First-principles data

| Formula | Space group | System | Theory | Remark | Result | experimental value |
|---|---|---|---|---|---|---|
| goslarite (ZnSO4·7H2O) | - | - | HSE06+D3 | - | lattice parameter along the a axis 6.673 angstrom; b lattice parameter 11.798 angstrom; c-axis lattice parameter 11.937 angstrom | - |
| CaAu5 | F-43m | - | r²SCAN | - | vib. free energy (50 K) 14 meV/atom; vib. free energy (100 K) 3 meV/atom; vib. free energy (200 K) -33 meV/atom; vib. free energy (298 K) -81 meV/atom; vib. free energy (600 K) -272 meV/atom; vib. free energy (1000 K) -587 meV/atom | - |
| Ca0.35Ba0.65WO4 | C2/c | chemically disordered alloy | r²SCAN | - | volume per atom 15.5 Å3/atom | - |
| monoclinic AsGa3N3Sb | Cm | - | GGA-PBEsol | - | lowest Γ-point phonon frequency excluding acoustic modes (imaginary reported as negative) 71.79 cm-1 | - |
| triclinic C16H4F6P2S2 | P-1 | - | mTASK | - | theoretical band gap 1.99 eV | - |
| orthorhombic NiTe3TlU | Cmcm | - | HSE | - | theoretical band gap 1.15 eV | - |
| monoclinic GeSe3TlY | P21/m | - | r2SCAN+rVV10 | - | volume per atom 28.7 Å3/atom | - |
| orthorhombic Ca2Ga2O9Sn2 | Pbcn | - | r²SCAN | - | energy above the ground-state hull 0.0 meV/atom; atomisation energy per atom 5.17 eV per atom; ρ 5.26 g/cc; formation enthalpy with spin-orbit coupling -2.375 eV per atom | - |
| cubic HfPdZn2 | F-43m | - | r²SCAN | - | Fermi-level density of states g(E_F) in the presence of SOC 0.37 per eV per atom | - |
| tetragonal F8Na3Pa | I4/mmm | - | r²SCAN | - | bulk-to-shear modulus ratio 2.00; longitudinal wave velocity 4.15 km/s; S-wave velocity V_S 2.28 km/s; average elastic wave velocity v_m 2.54 km/s; characteristic Debye temperature Θ 319 K; minimal lattice thermal conductivity (k_min) 0.87 W m-1 K-1 | - |
| RbNaLiBi | R3m | - | r2SCAN+rVV10 | - | volume per atom 36.7 Å3/atom | - |
| tetragonal CdMg2Te5Zn2 | I-4m2 | - | r2SCAN+D4 | - | lowest Γ-point phonon frequency excluding acoustic modes (imaginary reported as negative) 33.67 cm-1; average ε_∞ 6.469; long-wavelength index of refraction (isotropic average) 2.543 | - |
| Pt(111) deposited on Co2Si-type Ni2Si(210) | - | - | r2SCAN+rVV10 | this method failed its lab check | work of separation (WoS) 4.11 J m-2; adhesion energy W_ad (capped at twice the metal's surface energy) 4.11 J m-2; wetting angle 17 ° | - |
| trigonal Br6CaKTm | P-31c | - | r2SCAN+rVV10 | - | hole eff. mass (ab plane) 15 m_e; c-axis hole effective mass 1.4 m_e | - |
| alpha-Al2O3 | R-3c | Ge on Al's site next to Zn on Al's site | PBE0 | some electrons of Ge_Al–Zn_Al(-4) may be the host's own; Ge_Al–Zn_Al(-4) may not be converged; some electrons of Ge_Al(-3) may be the host's own | pair binding energy (isolated defects minus complex) for (Ge_Al-Zn_Al)′′′′ formed from Ge_Al′′′ + Zn_Al′ -0.92 eV | - |
| tetragonal HISr | P4/nmm | - | r2SCAN+rVV10 | - | vib. free energy (50 K) 62 meV/atom; vib. free energy (100 K) 57 meV/atom; vib. free energy (200 K) 36 meV/atom; vib. free energy (298 K) 6 meV/atom; vib. free energy (600 K) -120 meV/atom; vib. free energy (1000 K) -342 meV/atom | - |
| anhydrite (CaO4S) | Cmcm | conduction-band electrons | r2SCAN+SOC | - | 600 K Seebeck coefficient when doped to 1e+18 carriers per cubic centimeter -501 μV/K; 600 K Seebeck coefficient when doped to 1e+19 carriers per cubic centimeter -305 μV/K; 600 K Seebeck coefficient when doped to 1e+20 carriers per cubic centimeter -130 μV/K | - |
| delafossite CuO2Sc | R-3m | uniaxial strain ∥ [0001]: -2.4% | r²SCAN | - | volume per atom 12.7 Å3/atom | unstrained CuO2Sc (R-3m): volume 12.75 Å³/atom (diffraction) |
| rhombohedral Fe8YZr3 | R3m | - | r²SCAN | - | μ_0M_s 0.89 T; spin polarization of the density of states at the Fermi level -2 % | - |
| hexagonal Fe6Ge6Li (0001) | P6/mmm | - | r²SCAN | - | electron work function 5.00 eV | - |
| trigonal CoF9K3Mg2 | P-3m1 | - | r2SCAN+U | - | average spin moment per Co atom including induced moments 3 Bohr magnetons | - |
| Ti2NiIr2CuGa2 | P-4m2 | - | r²SCAN | - | volume per atom 13.8 Å3/atom | - |
| Ba5Bi2O10 | Cc | - | HSE | - | theoretical band gap 2.79 eV | - |
| tetragonal Ir3NiTi4 (101) | I4/mmm | half a layer of Ni termination above Ti | r²SCAN | - | μ_loc (topmost Ni atoms) 0.02 Bohr magnetons | - |